{"compound": "a-O₆₆.₆₇Si₃₃.₃₃", "system": "Cr(Si) defect", "method": "HSE", "remark": "this method failed its lab check; a learned potential made the glass; HSE06 spreads holes too much in silica", "standard deviation of the (+1/0) trap level above E_V among sites [eV]": 0.08, "standard deviation of the (0/-1) trap level above E_V among sites [eV]": 0.20, "standard deviation of the (-1/-2) trap level above E_V among sites [eV]": 0.22}
{"compound": "intermetallic MnAl", "space_group": "No. 221", "method": "optB88-vdW+SOC", "average DOS within approximately ±0.2 eV of the Fermi level [states/eV per atom]": 1.165, "largest atomic spin magnetic moment [Bohr magnetons]": 1.946, "maximum absolute site-resolved orbital moment m_orb [Bohr magnetons]": 0.044, "measured": "MnAl (τ, P4/mmm): ordered moment = 1.94 μB (for Mn)"}
{"compound": "Bi2 Ge1 O5", "space_group": "No. 36", "system": "Sn(Bi) defect, at the defect's most favorable μ limit", "method": "r²SCAN with HSE06 band edges", "defect formation energy of the 0 charge state for E_F at the valence band edge [eV]": 2.00, "defect formation energy of the -1 charge state for E_F at the valence band edge [eV]": 4.21}
{"compound": "La1 O6 Pd1 Sb1", "space_group": "No. 149", "system": "Zr(La) defect", "method": "r²SCAN with HSE06 band edges", "remark": "further charges may be stable", "unpaired-electron count n_unp at a net charge of +1": 0.00, "unpaired-electron count n_unp at a net charge of 0": 1}
{"compound": "Sc₈BiSb₅ (scandium bismuth antimonide)", "space_group": "No. 82", "method": "r²SCAN", "volume [Å³/atom]": 23.9}
{"compound": "BaAg₂O₃ (barium silver oxide)", "space_group": "No. 59", "method": "r²SCAN", "reflectivity for light of wavelength 450 nm [%]": 34, "reflectivity for light of wavelength 550 nm [%]": 43, "reflectivity for light of wavelength 633 nm [%]": 42, "reflectivity for light of wavelength 650 nm [%]": 42}
{"compound": "intermetallic TaNb₂", "space_group": "No. 65", "method": "r²SCAN", "unit-cell parameter a [Å]": 4.673, "lattice parameter b [Å]": 14.01, "lattice parameter c [Å]": 3.306, "density ρ [g cm⁻³]": 11.25, "average nearest-neighbor distance [Å]": 2.848}
{"compound": "AlGaN₂(100) [wurtzite (11-20)] covered by Al(111)", "method": "r²SCAN+rVV10", "remark": "this method failed a lab check: work of separation", "interfacial work of separation [J/m²]": 2.14}
{"compound": "La3 Sb1 Te2", "space_group": "No. 164", "method": "r²SCAN+rVV10", "reflectivity for light of wavelength 450 nm [%]": 28, "reflectivity for light of wavelength 550 nm [%]": 25, "reflectivity for light of wavelength 633 nm [%]": 24, "reflectivity for light of wavelength 650 nm [%]": 23}
{"compound": "In7 P6 Sb1", "space_group": "No. 160", "system": "sheared by +4.5% between the [11̄00] and [112̄0] axes", "method": "PET-OMAD-S (machine-learned potential)", "ΔE vs. the undeformed cell [meV per atom]": 4.671, "σ_shear [GPa]": 1.260}
{"compound": "Y2Fe3Al", "space_group": "R-3m", "method": "r²SCAN", "closest Fe–Al contact distance [Å]": 2.65, "closest Y–Fe contact distance [Å]": 3.10}
{"compound": "intermetallic Pt₅Pd", "space_group": "No. 123", "method": "EAM (force field)", "compression modulus [GPa]": 276}
{"compound": "TbMnO₃ (terbium manganese oxide)", "space_group": "No. 62", "method": "r²SCAN+U and HSE06", "electronic part of the relative permittivity (ε_el)": 4.97, "ionic permittivity": 11.9, "n": 2.23, "linear birefringence": 0.085, "electronic zero-frequency reflectivity R(0)": 0.145, "electronic polarizability [Å³ per formula unit]": 7.77, "measured": "electronic permittivity = 5.73 (orthorhombic distorted perovskite, single crystal, along c, infrared reflectivity)"}
{"compound": "Hf1 N2 Se1 Th1", "space_group": "No. 11", "method": "r²SCAN", "closest Hf–N contact distance [Å]": 2.05, "closest Th–N contact distance [Å]": 2.36, "closest Hf–Se contact distance [Å]": 2.64}
{"compound": "intermetallic Pd₄Pt₄Ag", "space_group": "No. 139", "method": "r²SCAN", "imaginary part of the dielectric constant due to interband transitions at 3 eV": 10, "imaginary part of the dielectric constant due to interband transitions at 5 eV": 4.4}
{"compound": "intermetallic Fe₂TaSn", "space_group": "No. 225", "method": "r²SCAN", "imaginary part of the dielectric constant due to interband transitions at 3 eV": 22, "imaginary part of the dielectric constant due to interband transitions at 5 eV": 11}
{"compound": "rock-salt MgS", "space_group": "No. 225", "method": "r²SCAN", "centre of the most intense infrared absorption band [cm^-1]": 236, "maximum IR mode intensity [km/mol]": 1125, "total infrared intensity [km/mol]": 1125, "largest ω_LO among the polar modes [cm^-1]": 407, "measured": "zone-centre LO phonon = 430 cm⁻¹ (NaCl type)"}
{"compound": "Ag1 Br2 Cl2 K2 Li1", "space_group": "No. 25", "method": "vdW-DF3-opt1", "remark": "doubtful: it includes the strain energy of another functional's geometry", "ΔH_f [eV atom⁻¹]": -1.62}
{"compound": "intermetallic HfZrIn", "space_group": "No. 194", "method": "PET-OMAD-S (machine-learned potential)", "Hill-averaged shear modulus G_H [GPa]": 48.06, "Young's modulus (Voigt–Reuss–Hill average) [GPa]": 124.8, "elastic modulus C11 [GPa]": 177.0, "elastic modulus C12 [GPa]": 91.67, "elastic modulus C13 [GPa]": 48.77, "elastic modulus C33 [GPa]": 196.6}
{"compound": "K1 Na2 O1 P1 S3", "space_group": "No. 8", "system": "(001)-plane biaxial strain: +3%", "method": "revM06", "theoretical E_g^dir [eV]": 6.019}
{"compound": "Sr2Pt2Ga", "space_group": "C2/c", "method": "r²SCAN", "absorption cross section per unit volume of a small sphere in water from 400 to 700 nm [μm²/μm³]": 22, "absorption cross section per unit volume of a small sphere in water from 700 to 1350 nm [μm²/μm³]": 4.8}
{"compound": "Hf₅Si₃ (hafnium silicide)", "space_group": "No. 193", "method": "PBEsol + spin-orbit coupling", "resistivity at 300 K with current parallel to a [μΩ-cm]": 54, "ρ_c(300 K) [μΩ-cm]": 27}
{"compound": "Co6BSi2", "space_group": "P-62m", "method": "GGA-PBEsol", "magnetization M [Bohr magnetons per atom]": 0.47}
{"compound": "Mo2 S5 Se1 Ti1", "space_group": "No. 8", "system": "sheet, number of layers: 2", "method": "r²SCAN", "remark": "doubtful", "surface ionization potential (IP) [eV]": 6.09}
{"compound": "intermetallic SrPd₃Ga₅", "space_group": "No. 63", "method": "r²SCAN", "imaginary part of the dielectric constant due to interband transitions at 3 eV": 10, "imaginary part of the dielectric constant due to interband transitions at 5 eV": 5.3}
{"compound": "B2 ZrPd", "space_group": "No. 221", "method": "r²SCAN", "volume [Å³/atom]": 18.6}
{"compound": "Bi2 Cl1 Ho1 O4", "space_group": "No. 123", "system": "holes", "method": "r²SCAN + spin-orbit coupling", "(PF/τ)_max (300 K) [×10¹⁰ W/(m K² s)]": 13, "(PF/τ)_max (600 K) [×10¹⁰ W/(m K² s)]": 37, "(PF/τ)_max (900 K) [×10¹⁰ W/(m K² s)]": 54}
{"compound": "CaScO(BO3)", "space_group": "Pnma", "method": "r²SCAN", "frequency of the most intense Raman mode [cm^-1]": 446, "percentage contribution of the strongest mode to the total integrated Raman intensity": 14, "scattering efficiency of the strongest Raman line [×10⁻⁹ per cm per sr]": 29, "Raman scattering efficiency integrated over the whole spectrum [×10⁻⁹ per cm per sr]": 200, "⟨ε_∞⟩": 3.35}
{"compound": "Bi3ScSe6", "space_group": "P21/m", "method": "strained cells' levels (r²SCAN, without spin-orbit coupling)", "valence-band deformation potential [eV]": 1.4}
{"compound": "MoP(101̄1)/Ba₃TiS₅(001)", "method": "r²SCAN+rVV10 with HSE06 band edges", "remark": "this method failed a lab check: a barrier's change between two metals on one substrate", "electron barrier height [eV]": 0.57, "hole barrier height [eV]": 1.64}
{"compound": "MnGe2O6", "space_group": "P42/mnm", "method": "r²SCAN+U", "VBM offset between the two spin channels [eV]": 0.11, "energy separation between the spin-up and spin-down conduction band minima [eV]": 0.64}
{"compound": "rhombohedral Bi(0001)", "method": "r²SCAN+rVV10", "WF [eV]": 4.12, "measured": "Bi (R-3m): work function = 4.32 eV (photoelectric)"}